We ran r²SCAN on orthorhombic Al9Ir3Y2 (Cmcm, no. 63) and found that its volume is 16.6 Å³/atom.
We ran r²SCAN on Sc5InGe2 (I4/mcm) and found that its volume is 21.5 Å³/atom.
We ran r²SCAN on tetragonal Cu4GeO4 (P4_2/n, no. 86) and found that its volume is 12.1 Å³/atom.
When orthorhombic PdSiY (Pmmn, no. 59) is calculated with r²SCAN, the volume is 18.7 Å³/atom.
We ran revTPSS on tetragonal Ag2AlInTe4 (I-4, no. 82) and found that its volume is 32.1 Å³/atom.
When C8H13N2O5P (Pc) is calculated with r2SCAN+rVV10, the volume is 8.8 Å³/atom.
When cubic PdRuSc2 (Fm-3m, no. 225) is calculated with TM, the volume is 16.8 Å³/atom.
When tetragonal Mn4Ta3Ti (P4/mmm, no. 123) is calculated with r²SCAN, the volume is 13.9 Å³/atom.
When ZrNiSi2 (P4/nmm) is calculated with HSE06, the volume is 15.1 Å³/atom.
When Ti3W(PO4)6 (R3) is calculated with r²SCAN, the volume is 13.5 Å³/atom.
When CaF2-type platinum dialuminide (+2.4% uniaxial strain along [111]) is calculated with r²SCAN, the volume is 17.3 Å³/atom. In experiments on unstrained PtAl2 (Fm-3m), the volume is 17.20 Å³/atom (diffraction).
We ran PET-OMAD-S (machine-learned potential) on monoclinic Cd2Hg2Se5Zn (Cm, no. 8) (+0.75% biaxial strain in the (001) plane) and found that its volume is 27.3 Å³/atom.
When orthorhombic Ir5MoRuTa (Pmm2, no. 25) is calculated with r²SCAN, the volume is 14.6 Å³/atom.
We ran HSE06+D3 on rhombohedral carbonyl sulfide (R3m, no. 160) and found that its volume is 22.9 Å³/atom.
We ran GGA-PBEsol on monoclinic Ba6SSe3Te2 (C2/m, no. 12) and found that its volume is 36.7 Å³/atom.
When trigonal ordered CrS1.5Se0.5 (P3m1, no. 156) (at 2 GPa) is calculated with PET-MAD-S 1.6+D3(BJ) (machine-learned potential), the volume is 16.1 Å³/atom.